First-principles data

1. monoclinic SrCoAs2O7 (P21/c): DFT-HSE06 largest unsigned sphere-projected magnetic moment among cobalt sites 2.59 μ_B
2. tetragonal Ba2YMoO6 (I4/mmm): DFT-HSE06 largest unsigned sphere-projected magnetic moment among molybdenum sites 0.50 μ_B
3. CsCdCo2Br8 (R-3): DFT-HSE06 largest unsigned sphere-projected magnetic moment among cobalt sites 2.69 μ_B, largest unsigned sphere-projected magnetic moment among bromine sites 0.19 μ_B
4. CuSeO3 (P21/c): DFT-HSE06 largest unsigned sphere-projected magnetic moment among copper sites 0.75 μ_B; vs measured: CuSeO3 (monoclinic, P21/c): ordered moment = 0.73 μB (for Cu, 1.5 K, neutron diffraction)
5. rhombohedral AlRuF6 (R-3): DFT-HSE06 largest unsigned sphere-projected magnetic moment among ruthenium sites 0.67 μ_B
6. orthorhombic Ag(O2)F (Cmcm): DFT-HSE06 largest unsigned sphere-projected magnetic moment among oxygen sites 0.53 μ_B
7. monoclinic LiBaCoF6 (P21/c): DFT-HSE06 largest unsigned sphere-projected magnetic moment among cobalt sites 3.16 μ_B, largest unsigned sphere-projected magnetic moment among fluorine sites 0.14 μ_B
8. LiTlRu2O8 (R-3): DFT-HSE06 largest unsigned sphere-projected magnetic moment among ruthenium sites 0.38 μ_B, largest unsigned sphere-projected magnetic moment among oxygen sites 0.13 μ_B
9. BaSr2CrO5 (I4/mcm): DFT-HSE06 largest unsigned sphere-projected magnetic moment among chromium sites 1.50 μ_B
10. monoclinic FeThBr6 (C2/c): DFT-HSE06 largest unsigned sphere-projected magnetic moment among iron sites 3.65 μ_B
11. monoclinic NiB2S4O16 (C2/c): DFT-HSE06 largest unsigned sphere-projected magnetic moment among nickel sites 1.77 μ_B
12. monoclinic CsAgYBr6 (C2): DFT-HSE06 largest unsigned sphere-projected magnetic moment among silver sites 0.33 μ_B, largest unsigned sphere-projected magnetic moment among bromine sites 0.14 μ_B